First-principles data

Crystal; Symmetry; experimental value; Functional; Bulk elastic modulus [GPa]
Ca5Pd6P6; Pmma; -; r²SCAN; 97
ZnIrY2C; P4/mmm; -; r²SCAN; 119
HoVO4; I41/amd; bulk modulus = 143 GPa (powder, high-pressure X-ray diffraction in argon); optB86b-vdW; 142
SrO2H2; Pnma; -; r²SCAN; 43
Bi2Zn2KCs; P-3m1; -; BLYP; 21
Mn2CoZnN; P4/mmm; -; r²SCAN; 161
Bi2Pb2Te5; P-3m1; -; r²SCAN+rVV10; 29
PtIrNi; P4mm; -; r²SCAN; 267